Calculated properties

Crystal	Symmetry	Case	Method	V/N [Å3/atom]	experimental value
ScGe<sub>3</sub>O<sub>6</sub>H<sub>3</sub>	R3m	-	PET-OMAD-S (machine-learned potential)	13	-
1T-hafnium(IV) selenide	-	-0.5% uniaxial strain along [11-20]	PET-MAD-S 1.6+D3(BJ) (machine-learned potential)	25	-
Ca<sub>2</sub>YGa<sub>4</sub>	Immm	-	r2SCAN meta-GGA	24	-
LiBaSb	P63/mmc	-	r²SCAN+rVV10	32	volume = 31.22 Å³/atom (293 K, diffraction)
Heusler MnCo<sub>2</sub>Ge	-	-	AM05	11	-
CoCu<sub>2</sub>Al<sub>4</sub>	C2/m	-	DFT-LDA	13	-
(H<sub>3</sub>O)ClO<sub>4</sub>	P2<sub>1</sub>/c	-	r²SCAN+rVV10	10	-
antiperovskite Ti<sub>3</sub>InN	-	-	vdW-DF3-opt1	14	-
gamma′-trinickel aluminide	-	-	r²SCAN, at 300 K with vibrations	11	-
Ba<sub>6</sub>Bi<sub>2</sub>PSe	P2<sub>1</sub>/c	-	r²SCAN+rVV10	43	-
Mg<sub>4</sub>Ag<sub>2</sub>Ga<sub>5</sub>	P2/m	-	r2SCAN meta-GGA	18	-
iron palladium	I4<sub>1</sub>/amd	-	HSE06 hybrid DFT	14	-